{"formula": "β-FeB", "sg": "Pnma", "xc": "r2SCAN meta-GGA", "average volume per atom [Å³ per atom]": 8.1, "experiment": "volume 8.23 Å³/atom (300 K, diffraction)"}